First-principles data

compound & space group & system & theory & remark & result & lab value \\
\hline
zinc aluminum selenide & No. 121 & biaxially strained by +1% in the (110) plane & HISS & - & lowest zone-centre optic mode frequency (negative when imaginary) 94.71 cm⁻¹ & - \\
Cu₂SiTe₂Se & No. 36 & electron carriers & r2SCAN with spin–orbit coupling & The undoped crystal's own electrons and holes change the coefficient by 10 μV/K or more up to 10¹⁹ per cm³ at 600 K and up to 10²⁰ at 900 K, and the second set's often at heavier doping and lower temperature too. Those values hang on the gap, and on giving electrons and holes the same relaxation time. r2SCAN usually makes a gap too narrow. HSE06 gives these bands a gap of 0.94 eV & largest ratio of power factor to scattering time at 300 K 11 ×10¹⁰ W/(m K² s); largest ratio of power factor to scattering time at 600 K 26 ×10¹⁰ W/(m K² s); largest ratio of power factor to scattering time at 900 K 37 ×10¹⁰ W/(m K² s) & - \\
(0001)-oriented AlB2-type tantalum diboride surface & No. 191 & outermost layer Ta, subsurface 2 B & DFT (r2SCAN) & - & work function Φ 4.81 eV & TaB2 (P6/mmm): work function 4.06 eV (extrapolated to 0 K from linear high-temperature dependence) \\
Au₂RhIn & No. 123 & - & DFT (r2SCAN) & - & optical dielectric constant (real part, 633 nm) -0.09; Im(ε) at 633 nm 17 & - \\
MgCu₂Zn₄ & No. 139 & - & DFT (r2SCAN) & - & unsigned quadrupole coupling constant (QCC) of Cu 19.5 MHz; highest-frequency Cu NQR line 9.75 MHz; zinc electric field gradient (V_zz) -3.44 ×10²¹ V/m²; EFG asymmetry parameter η at the Zn site 0.63; unsigned quadrupole coupling constant (QCC) of Zn 10.2 MHz; highest-frequency Zn NQR line 2.86 MHz & - \\
fluorite thorium dioxide & - & at a temperature of 300 K & DFT (r2SCAN) & - & lattice heat conductivity 15 W/m·K; isotopically pure lattice thermal conductivity 15 W/m·K; lattice thermal conductivity κ_L for 100 nm grains 11 W/m·K; lattice contribution to the thermal diffusivity 6.5 mm²/s; isochoric heat capacity per unit volume 2.33 MJ/(m³ K); anharmonic phonon line width in % of frequency (heat-capacity-weighted average) 1.8 & thermal conductivity 14 W/(m K) (300 K) \\
sodium niobate & No. 221 & - & DFT (r2SCAN) & - & hull distance 33 meV per atom; energy of cohesion 5.91 eV atom⁻¹; density ρ 4.42 g/cm³ & NaNbO3 (Pbcm): density 4.57 g/cm³ (theoretical (X-ray) density) \\
Mg₂HfV & No. 129 & - & DFT (r2SCAN) & - & mean atomic volume 20.1 Å^3/atom & - \\